Calculated properties

| crystal | symmetry | case | observed | theory | remark | result |
|---|---|---|---|---|---|---|
| Ba3AsN | P63/mmc | n-type carriers | - | r2SCAN + SOC | The undoped crystal's own electrons and holes change the coefficient by 10 μV/K or more up to 10¹⁸ per cm³ at 900 K, and the second set's often at heavier doping and lower temperature too. Those values hang on the gap, and on giving electrons and holes the same relaxation time. r2SCAN usually makes a gap too narrow. HSE06 gives these bands a gap of 1.40 eV | S (600 K, doping 1e+18 cm⁻³) -555 μV K⁻¹; S (600 K, doping 1e+19 cm⁻³) -359 μV K⁻¹; S (600 K, doping 1e+20 cm⁻³) -180 μV K⁻¹; S (600 K, doping 1e+21 cm⁻³) -76 μV K⁻¹ |
| Ta7Pd6 | R-3m | - | - | PBEsol | - | N(E) within ~0.4 eV of E_F 0.877 states/eV per atom |
| hexagonal La2O3 | P-3m1 | Si on La's site next to a vacancy of La | - | HSE06 | Si_La–v_La can rearrange into a lower defect | total spin moment for q = -2 0 Bohr magnetons |
| Rb4NpF10 | I4/m | - | - | r2SCAN+U | - | net spin moment 0.1 μ_B/atom |
| NiRu3Co2 | Amm2 | - | - | PBEsol | - | N(E) within ~0.2 eV of E_F 1.211 states/eV per atom; spin polarization ratio near the Fermi energy -7.30 %; highest spin moment of any atom 1.101 Bohr magnetons |
| Ca2Pd3Bi5 | Cmc21 | - | - | r2SCAN+rVV10 | - | formation energy per atom -0.5 eV atom⁻¹ |
| B-type scandium(III) oxide | C2/m | -1.5% strain applied along the [001] axis | unstrained Sc2O3 (Ia-3): band gap = 5.7 eV | HSE06 | - | calculated direct band gap 5.534 eV |
| Ti3AlN | P4/mbm | - | - | r²SCAN | - | bulk modulus 172 GPa |
| Ca2Au2In | P4/mbm | - | - | r²SCAN | - | V/N 24 A^3/atom |
| Y3Rh9Sn3P2 | P-62m | - | - | r²SCAN | - | C11 260 GPa; C12 101 GPa; C13 134 GPa; C33 260 GPa; C44 71.5 GPa |
| Mn2PdZn3 | P4/mmm | - | - | r²SCAN | - | calculated band gap 0.0 eV |
| MgNbCoIr | F-43m | - | - | r²SCAN | - | DOS at E_F with SOC 0.40 per eV per atom; SOC-corrected cohesive energy 5.16 eV atom⁻¹ |
| chalcopyrite copper aluminum telluride | - | - | band gap = 2.06 eV | an optimally tuned hybrid with spin-orbit coupling | - | calculated band gap 2.1 eV |
| carlinite (thallous sulfide) | - | - | a = 12.12, c = 18.175 Å (X-ray diffraction) | HSE06+D3 | - | lattice constant a 12.014 Å; lattice parameter c 17.924 Å |
| YGa2 contact to Si(001) | - | - | - | r2SCAN with HSE06 band edges | this method failed its lab check | electron Schottky barrier 0.18 eV; hole Schottky barrier 0.94 eV |
| BiS2 | C2/m | O on S's site, site 4i at 0.16 0 0.84, in the growth that favours it most | - | r2SCAN+rVV10 with HSE06 band edges | - | formation energy (charge +4, Fermi level at VBM) 0.20 eV; formation energy (charge +3, Fermi level at VBM) 0.82 eV; formation energy (charge +2, Fermi level at VBM) 0.79 eV; formation energy (charge 0, Fermi level at VBM) 0.86 eV |
| lanthanum monoiodide (LaI) | P63/mmc | (0001) face, terminated by half a plane of I over La | - | r2SCAN+rVV10 | - | direction-averaged surface stress (tensile positive) 0.4 N/m |
| Fm-3m KF(100) on Fm-3m MgO(100) | - | - | - | r2SCAN+rVV10 | - | work of separation 0.329 J/m^2; shortest interfacial contact distance 2.15 Å; potential step due to the interface dipole -1.43 eV |
| CsCl-type DyAl | - | - | - | r²SCAN | - | formation energy per atom -0.4 eV atom⁻¹ |
| CsYZnTe3 | Cmcm | - | - | perturbation theory (r2SCAN) | - | AMSET input high-frequency relative permittivity 6.1 |
| hexagonal divanadium nitride | - | - | - | r²SCAN | - | C11 485 GPa; C12 179 GPa; C13 194 GPa; C33 482 GPa; C44 158 GPa; C15 -27.4 GPa |
| Ge2IBr3 | C2/m | - | - | r2SCAN+rVV10 | - | electron effective mass 0.44 mₑ |
| Ba2GdSbO6 double perovskite | - | - | - | PBEsol | - | V/N 15 A^3/atom |
| Zr2ZnN | R-3m | - | - | r²SCAN | - | real permittivity ε′ at 633 nm 0.30; ε″(633 nm) 25 |
| TiNiPdAl | F-43m | - | - | r²SCAN | - | bulk modulus 174 GPa |
| SiH2Br2 | C2/c | at 6 GPa | - | HSE06+D3 | - | V/N 16 A^3/atom |
| Ir2Zn2B | Cmcm | - | - | r²SCAN | - | ε_2 at 3 eV excluding the intraband (Drude) term 13; ε_2 at 5 eV excluding the intraband (Drude) term 11 |
| fluorite terbium dioxide | - | explicit 4f valence electrons | - | PBE | in its own antiferromagnetic order | net spin moment 0.0 μ_B/atom |
| Ra2SrF6 | Immm | - | - | r²SCAN | - | formation energy per atom -4.1 eV atom⁻¹ |
| (110)-oriented Ca3Ga2As4 surface | Pnnm | terminated by As over Ga, Ca and As, from the bulk band edges | - | HSE06 | - | conduction band minimum below the vacuum level 3.9 eV |
| Sn5SiO12 | Cm | - | - | HSE06 | doubtful: it includes the strain energy of another functional's geometry | ΔE_mix vs. Ibam SiO2 and Ibam SnO2 56.00 meV atom⁻¹ |
| Hf2Zr3Rh3 | Immm | - | - | r²SCAN | - | worst-axis resistivity scaling figure of merit ρ_0 × λ 24.0 ×10⁻¹⁶ Ω m² |